1. MgPtCuIn in F-43m: optPBE-vdW volume 16.9 Å³ per atom
2. NbCoRh$_{2}$ in P4/mmm: DFT-r2SCAN volume 13.9 Å³ per atom
3. BaPd$_{3}$Rh$_{4}$O$_{12}$ in Im$\bar{3}$: DFT-r2SCAN volume 11.0 Å³ per atom
4. BaSb$_{2}$ in P6/mmm: r²SCAN+rVV10 volume 36.0 Å³ per atom; vs lab value: BaSb2 (P21/m): volume = 35.13 Å³/atom (diffraction)
5. Ba$_{2}$GdAg$_{5}$Se$_{6}$ in C2/m: r²SCAN+rVV10 volume 25.4 Å³ per atom
6. Rb₂Li₂USe₄ in C2/m, #12: r²SCAN+rVV10 volume 27.3 Å³ per atom
7. VMoF$_{7}$ in Imma: r²SCAN+U volume 15.5 Å³ per atom
8. InGa$_{2}$P$_{3}$ in I$\bar{4}$m2, at 2 gigapascals: DFT-HSE06 volume 21.5 Å³ per atom
9. GaZr$_{3}$N$_{5}$ in Cmcm: DFT-r2SCAN volume 11.6 Å³ per atom
10. HgTiO3 in R3c: r²SCANh volume 11.4 Å³ per atom
11. Zr4SiN5 in R-3m, at 6 GPa: DFT-r2SCAN volume 11.0 Å³ per atom
12. Li$_{3}$PbF$_{7}$ in Cm: DFT-r2SCAN volume 11.4 Å³ per atom